According to r2SCAN+D3(BJ), SnPt2O6 (C2/m, monoclinic) (+3% [001]/[010] shear strain) (remark: doubtful) has a mean electron mass of 0.97 electron masses.
According to r²SCAN, Sr2YZrO6 (P21/c, monoclinic) has a rms displacement at 298 K (Zr, a) of 0.085 Å, a rms displacement at 298 K (Zr, b) of 0.081 Å, a rms displacement at 298 K (Zr, c) of 0.085 Å, a rms displacement at 298 K (O, a) of 0.102 Å, a rms displacement at 298 K (O, b) of 0.105 Å and a rms displacement at 298 K (O, c) of 0.111 Å.
According to MS2, monoclinic thallium gallium diselenide has an energy of formation of -0.56 eV per atom.
According to r2SCAN+rVV10, ZnFe2Te4 (I-4) has a density of 5.62 g/cm³, an energy above competing phases of 116 meV/atom and a cohesive energy of 3.19 eV/atom.
At the r²SCAN level, Sr2Ti6O11N2 (Cm, monoclinic) shows an electrons per atom (filled shells, Ti 3d) of 2.0, a band centre from the valence band top (filled shells, Ti 3d) of -3.54 eV, an electrons per atom (filled shells, O 2p) of 5.0, a band centre from the valence band top (filled shells, O 2p) of -3.11 eV, an electrons per atom (filled shells, N 2p) of 4.1 and a band centre from the valence band top (filled shells, N 2p) of -1.67 eV.
According to r2SCAN+rVV10, Co4Pd (R-3m, rhombohedral) has a shear modulus of 99 GPa and a Young's modulus of 258 GPa.
At the r2SCAN+rVV10 level, Cs2AuPS4 (Pbcm, orthorhombic) shows an electron mass (along c) of 0.32 m_e, an electron mass (along b) of 1.7 m_e and an electron mass (along a) of 2.4 m_e.
According to r2SCAN shifted to the HSE06 gap, Li2SrNpSe4 (P2/m, monoclinic) has a refractive index at long wavelengths of 2.44, an electronic permittivity of 5.96, a refractive index at 589 nm of 2.82, a birefringence at long wavelengths of 0.179, a birefringence at 589 nm of 0.292 and an onset of direct absorption at 1 per μm of 2.09 eV.
At the r2SCAN+U level, KNiRhF6 (Imma, orthorhombic) shows a distance to the next valence band of its spin of 0.05 eV.
At the r²SCAN level, ZnAlON (Pca21, orthorhombic) (remark: signs depend on the cell's orientation) shows a piezoelectric strain coefficient (d15) of -4.9 pC/N, a piezoelectric strain coefficient (d24) of -5.7 pC/N, a piezoelectric strain coefficient (d31) of -2.7 pC/N, a piezoelectric strain coefficient (d32) of -3.1 pC/N and a piezoelectric strain coefficient (d33) of 5.2 pC/N.
According to r²SCAN, a dilute solid solution of tungsten in Fe2CoGe (F-43m, cubic) (remark: it replaces Ge) has a heat of solution at saturation of 0.64 eV, a change of volume of 2.3 Å³ per solute atom and a solute moment of -0.4 μB.
According to r2SCAN+SOC, holes in the valence band of Cu2CdSnTe3Se (Cm, monoclinic) (remark: The undoped crystal's own electrons and holes change the coefficient by 10 μV/K or more up to 10¹⁹ per cm³ at 300 K, up to 10²⁰ at 600 K and up to 10²⁰ at 900 K, and the second set's often at heavier doping and lower temperature too. Those values, of which some even have their sign reversed, hang on the gap, and on giving electrons and holes the same relaxation time. r2SCAN usually makes a gap too narrow. HSE06 gives these bands a gap of 0.51 eV) has a Seebeck coefficient at 600 K (doping 1e+18 per cm³) of -49 μV/K, a Seebeck coefficient at 600 K (doping 1e+19 per cm³) of 13 μV/K, a Seebeck coefficient at 600 K (doping 1e+20 per cm³) of 166 μV/K and a Seebeck coefficient at 600 K (doping 1e+21 per cm³) of 80 μV/K.
At the optB86b-vdW level, B4C (boron carbide) (Cm, monoclinic) (remark: in the model cell's axes, which needn't be the real crystal's) shows an elastic constant C11 of 494 GPa, an elastic constant C12 of 100 GPa, an elastic constant C13 of 93.9 GPa, an elastic constant C33 of 547 GPa, an elastic constant C44 of 201 GPa and an elastic constant C66 of 183 GPa.
At the r²SCAN level, Rh2Pd3Pt3 (Immm, orthorhombic) shows a Curie temperature of 521 K, a mean field temperature of 788 K, a Curie Weiss temperature of 734 K and a magnon bandwidth of 1010 meV.
According to r²SCAN, a disordered solid solution of Cd0.891Zn0.109S (F-43m, cubic) has a volume of 24.7 Å³ per atom.
According to r2SCAN+rVV10, Rb3Ag2CeBr9 (C2/m) has an energy of formation of -1.51 eV per atom.
At the r2SCAN+rVV10 level, Ga2AlAsTe3 (Cm, monoclinic) (for T = 600 K) shows a median speed (heat carriers along the best direction) of 1.4 km/s and a median lifetime (heat carriers along the best direction) of 8.8 ps.
According to r2SCAN+U, NiRhRuO6 (P-31c, trigonal) has a shear modulus of 80.6 GPa, a Young's modulus of 206 GPa, a Poisson ratio of 0.27, a density of 6.31 g/cm³, a hydrostatic bulk modulus of 145 GPa and a universal anisotropy index of 0.47.
At the r2SCAN+rVV10 level, Sc2ZrAs2Se (Immm, orthorhombic) shows a net moment of 0.00 μB per atom.
According to r²SCAN, Rb2TlZn2F7 (I4/mmm, tetragonal) has a mean Bader charge (Rb) of 0.90 e, a mean Bader charge (Tl) of 0.89 e, a mean Bader charge (Zn) of 1.51 e and a mean Bader charge (F) of -0.81 e.
At the r²SCAN level, ordered Sr0.875Ca0.125 (Fm-3m, cubic) shows a magnetisation of 0.042 T and a spin polarisation at Fermi level of -3 %.
According to HSEsol, the (100) surface of MoAl (P4/nmm) (8.0 Å film) has a density of states within about 0.2 eV of the Fermi level of 0.748 states/eV per atom.
According to optB86b-vdW, CsCl-type GdRh has an energy of formation of -0.79 eV per atom. Experimentally, GdRh (Pm-3m) has a formation enthalpy of -144.8 kJ/mol, or -0.7504 eV/atom (powder, direct synthesis calorimetry).
At the r2SCAN+U level, Cr4SnS8 (F-43m) (remark: the magnetic order is undecided) shows a largest atomic moment of 2.84 μB, a magnetisation of 0.53 T, a size of the spin polarisation at Fermi level of 63 % and a lead of parallel spins over the best other order of 2 meV per magnetic atom.